* strontium neptunium titanium oxide (SrNpTiO6) (space group P-31c): r2SCAN cell volume per atom 14.8 A^3/atom
* tellurite (TeO2), -4.5% biaxial strain in the (001) plane: RS-DDH calculated energy gap 3.66 eV [measured: unstrained TeO2 (Pbca): optical gap = 3.7 eV (optical absorption)]
* intermetallic Mn3FeAl4 (space group P4/mmm), -4.5% uniaxial strain along [001], other dimensions held: PBEsol avg. NN distance rNN 2.460 Å, shortest Fe–neighbor distance in the first coordination shell 2.409 Å, distance from iron to the furthest atom in its first coordination sphere 2.409 Å
* vanadium molybdenum arsenide (V6Mo5As) (space group Immm): r2SCAN V 3d contribution to N(EF) in states per eV per V atom 0.66, Mo 4d contribution to N(EF) in states per eV per Mo atom 0.33, As 4s contribution to N(EF) in states per eV per As atom 0.028, As 4p contribution to N(EF) in states per eV per As atom 0.21
* strontium rhodium bismuth nitride (Sr2RhBiN) (space group P4/mmm): r2SCAN+rVV10 CIE L* 74, a* value -2, colour coordinate b* 2, chroma C* 3
* V2AlC MAX phase: r2SCAN N(E) within ~0.2 eV of EF 0.542 states/eV per atom
* ZrOS (space group P213): r2SCAN dominant Raman mode frequency 311 cm^-1, % of total integrated Raman intensity in the dominant peak 27, differential Raman cross section per unit volume of the strongest line 540 ×10⁻⁹ per cm per sr, total Raman scattering efficiency S 2000 ×10⁻⁹ per cm per sr, orientationally averaged clamped-ion permittivity 7.01
* intermetallic Ta3MoMn8 (space group P3m1): r2SCAN average Bader volume of Ta 16.2 Å³, average Bader volume of Mo 17.5 Å³, average Bader volume of Mn 12.9 Å³
* potassium cadmium lead oxide (K2CdPbO4) (space group P2/m), neutral missing K atom (site 1 of 2), 32-atom cell, from the pure elements: r2SCAN ΔEf 3.55 eV
* rubidium cerium protactinium sulfide (Rb4Ce3PaS8) (space group R-3m): r2SCAN+rVV10 Fermi-level density of states g(EF) in the presence of SOC 0.56 per eV per atom
* film of Si(110) (Fd-3m) on RuTe2(110) (Pa-3): r2SCAN+rVV10 with HSE06 band edges valence band offset (film relative to the substrate) 0.729 eV, conduction band offset (film relative to the substrate) 1.14 eV
* Sr2Si5N8 (space group Pmn2_1): an estimate of Ce³⁺'s light (PBEsol ΔSCF and a learned potential's force constants, scaled to measurement) est. Ce(III) 5d-to-4f transition energy in emission 2.58 eV
* intermetallic MgZrZn3 (space group Cmcm): r2SCAN absolute value of eQV_zz/h at the zirconium nucleus 51.7 MHz, highest Zr NQR frequency 15.4 MHz
* BaTi4O9 (space group Pmmn): r2SCAN a-axis thermal pressure coefficient at 300 K 4.9 MPa/K, temperature derivative of thermal pressure in the b direction at 300 K 3.5 MPa/K, temperature derivative of thermal pressure in the c direction at 300 K 3.1 MPa/K
* tantalum tungsten carbide (Ta2WC3) (space group Pnma), (001) slab: r2SCAN specific surface energy 2.81 J m-2
* NiSnF6·6H2O (space group R-3): r2SCAN+U+rVV10 mass per unit volume 2.53 g cm⁻³
* intermetallic Ti2Cu3 (space group P4/nmm), +2.4% biaxial strain in the (001) plane: EAM (force field) cell volume per atom 14.4 A^3/atom [measured: unstrained Ti2Cu3 (P4/nmm): volume = 13.67 Å³/atom (diffraction)]
* neodymium terbium sulfide (NdTb3S6) (space group P2_1/m): r2SCAN (remark: 4f levels left out) energy above hull (E_hull) 0.0 meV/atom, mass per unit volume 5.64 g cm⁻³
* magnesium lanthanum oxide (MgLa3O) (space group Pm-3m): PBEsol bulk modulus B 61 GPa
* HoCoSi (space group Pnma), (101) surface: r2SCAN work function φ 2.92 eV
* 1T-PtTe2, (0001) slab, Te-terminated, with Pt beneath: r2SCAN+rVV10 specific surface energy 0.27 J m-2
* Mg2GeO4 (space group Pnma), substitutional Li impurity at the Mg site, site 4a at 0 0 0: DD-RSH-CAM (remark: further charges may be stable) acceptor ionization energy (0/-1) 2.67 eV, trap depth Ec − Et (0/-1) 4.95 eV
* iron cobalt zinc nitride (Fe2CoZnN) (space group P4/mmm): r2SCAN principal component of the electric field gradient at the zinc site -0.08 ×10²¹ V/m², asymmetry parameter η of the Zn EFG tensor 0.00, absolute value of eQV_zz/h at the zinc nucleus 0.223 MHz, highest Zn NQR frequency 0.067 MHz, principal component of the electric field gradient at the nitrogen site 0.64 ×10²¹ V/m², asymmetry parameter η of the N EFG tensor 0.00
* LiLa2O2(AsO4) (space group P-1): HSE06 calculated energy gap 5.28 eV
* rhombohedral B4C (space group R-3m), (0001) surface, ending in 3 B over C, from the bulk band edges: r2SCAN surface ionisation energy 5.58 eV
* La4Sb3O4 (space group Amm2): r2SCAN calculated electronic band gap Eg with SOC included 0.00 eV
* K4GeSe4 (space group P-43n), Br on Se's site, site 24i at 0.1 0.35 0.61, in the growth that favours it most: r2SCAN+rVV10 with HSE06 band edges E_f(q = +1, EF = E_VBM) -0.27 eV, E_f(q = 0, EF = E_VBM) 1.35 eV, E_f(q = -1, EF = E_VBM) 3.58 eV
* intermetallic Nb2IrPd (space group P4/mmm), (110) slab, 6.0 Å film: PET-MAD-S 1.6 (machine-learned potential) specific surface energy 2.46 J m-2
* scandium silver vanadium selenide (Sc3Ag3VSe8) (space group R-3m): PET-OMat-S (machine-learned potential) modulus of rigidity (Hill average) 7.64 GPa, modulus of elasticity (Hill average) 21.83 GPa, elastic stiffness coefficient c11 86.60 GPa, elastic stiffness coefficient c12 35.33 GPa, elastic stiffness coefficient c13 39.60 GPa, elastic stiffness coefficient c33 65.36 GPa
* strontium molybdenum oxide (SrMo5O8) (space group P2_1/c), temperature: 900, bands: hse06: Boltzmann transport with scattering in proportion to the density of states (r2SCAN's bands fitted to HSE06's, with spin-orbit coupling) thermopower of the undoped material at 900 K with DOS-proportional scattering -371 μV K⁻¹
* francium gallium fluoride (Fr3GaF6) (space group Fm-3m): HSE06 calculated energy gap 7.30 eV
* intermetallic Fe3Ni3Pt2 (space group Pmmm): r2SCAN E_form -0.24 eV per atom